Calculated properties

## 400 nm Ga₁₈In₁₈N₃₆ layer (doping level 3E16/cm³) containing C impurities
VASP (PBE+U) results
trap energy measured from the top of the valence band: 0.7935 eV
open-circuit photovoltage: 1.20 V
log10(J_dark): -14.4 A/cm²

## Y₂Nb₃Ge₄ (space group P2₁/c)
a learned potential, quasi-harmonic to first order, on a structure that the potential relaxed and DFT didn't results
average linear thermal expansion coefficient at room temperature (machine-learning potential): 7.7 ppm/°C
average linear CTE (300–1000 K, MLIP): 8.1 ppm/°C
average Grüneisen parameter at room temperature from a machine-learning potential: 1.54
thermal pressure coefficient at room temperature from a machine-learning potential: 3.19 MPa/K

## rock-salt MgS (space group Fm-3m), -1.5% uniaxial strain along [110]
r2SCAN meta-GGA results
volume: 17.4 Å3/atom
expt.: unstrained MgS (Fm-3m): volume = 17.61 Å³/atom (diffraction)

## CuI₃ (space group R3̄m)
r2SCAN+D4 results
computed VBM–CBM gap: 0.00 eV

## NaNbNF₃ (space group Cmc2₁)
r2SCAN+rVV10 results
E_f: -2.58 eV per atom

## GaCl₃ (space group R3̄c)
rev-vdW-DF2 results
E_f: -1.11 eV per atom
expt.: GaCl3 (C2/m): formation enthalpy = -525 kJ/mol (298 K, thermochemical tables)

## Li₃Pd₂Br₇ (space group P1̄), no spin
r2SCAN+rVV10 results
mass density: 4.31 g/cm^3
cohesion energy: 2.98 eV per atom

## Ca2MgPd3 (space group R-3m)
r2SCAN meta-GGA results
phonon-limited resistivity along the most conductive direction at room temperature: 6.36 uOhm cm
resistivity anisotropy ρ_max/ρ_min: 1.65
ρ_ph(77 K) from Ziman's formula with r2SCAN: 1.62 uOhm cm
temperature coefficient of the phonon-limited resistivity at room temperature in r2SCAN: 0.35 % per K
Drude mean free time of electrons at room temperature from the r2SCAN functional: 26.3 fs
intraband plasma energy at the r2SCAN level: 4.64 eV